Simulation summary

r²SCAN run on Ti2PtPdIn2 (space group P-6m2) finished: average volume per atom = 17 Å³ per atom
r2SCANh run on strontium tungsten oxide (Sr₃W₂O₉) (space group C2/c, #15) finished: average volume per atom = 13 Å³ per atom
GGA-PBEsol run on Hg₃SnSe₂Br₆ (space group C2/m, #12) finished: average volume per atom = 32 Å³ per atom
r²SCAN run on cadmium bismuth oxide (CdBi₂O₆) (space group C2/m, #12) finished: average volume per atom = 13 Å³ per atom [experimental value: CdBi2O6 (P321): volume 13.93 Å³/atom (diffraction)]
r²SCAN run on niobium gallium carbide (Nb₃GaC) (space group Cmcm, #63) finished: average volume per atom = 15 Å³ per atom
r²SCAN run on Sc₄CoNi₂ intermetallic (space group R-3m, #166) finished: average volume per atom = 17 Å³ per atom
r²SCAN run on Hf₆C₂B (space group P-31c, #163) finished: average volume per atom = 17 Å³ per atom
r²SCAN run on strontium pyrotantalate (space group C2/m, #12) finished: average volume per atom = 18 Å³ per atom [experimental value: Sr2Ta2O7 (Cmc21): volume 13.84 Å³/atom (diffraction)]
r²SCAN run on Ba₂Y₂Te₃SeH₂ (space group Fmmm, #69) finished: average volume per atom = 30 Å³ per atom
r²SCAN run on barium iron cobalt phosphide (BaFeCoP₂) (space group C2, #5) finished: average volume per atom = 18 Å³ per atom
r²SCAN run on Ba3Sc(CO3)F7 (space group Cmcm) finished: average volume per atom = 15 Å³ per atom [experimental value: volume 15.43 Å³/atom (diffraction)]
rev-vdW-DF2 run on V2PSe2 (space group R-3m) finished: average volume per atom = 17 Å³ per atom
r²SCAN run on RbPtO₆I (space group P312, #149) finished: average volume per atom = 17 Å³ per atom
GGA-PBEsol run on CuPt₄ intermetallic (space group I4/m, #87) finished: average volume per atom = 14 Å³ per atom
r²SCAN run on vacancy-ordered double perovskite Rb₂SeBr₆ finished: average volume per atom = 33 Å³ per atom
GGA-PBEsol run on Ba3V2O8 (space group R-3m), +2% biaxial strain in the (0001) plane finished: average volume per atom = 16 Å³ per atom [experimental value: unstrained Ba3V2O8 (R-3m): volume 15.70 Å³/atom (diffraction)]
r²SCAN run on titanium iron silicide (TiFe₅Si₄) (space group R-3m, #166) finished: average volume per atom = 11 Å³ per atom
HSE12s run on lanthanum nickel oxide (LaNiO₃) (space group Imma, #74) finished: average volume per atom = 11 Å³ per atom [experimental value: LaNiO3 (R-3c): volume 11.25 Å³/atom (diffraction)]
GGA-PBEsol run on Ag₂CuIn₉ intermetallic (space group C2/m, #12) finished: average volume per atom = 23 Å³ per atom
r²SCAN run on AgAu₂Zn₅ intermetallic (space group I4/mmm, #139) finished: average volume per atom = 15 Å³ per atom
HSE run on Er2C2Te (space group C2/c) finished: average volume per atom = 19 Å³ per atom
HSE run on KClF2 (space group R-3m) finished: average volume per atom = 24 Å³ per atom
HISS run on Zr3Ti3Ge2As (space group P-62m) finished: average volume per atom = 18 Å³ per atom
r²SCAN run on Ti₂Pd₃Sn intermetallic (space group P-3m1, #164) finished: average volume per atom = 16 Å³ per atom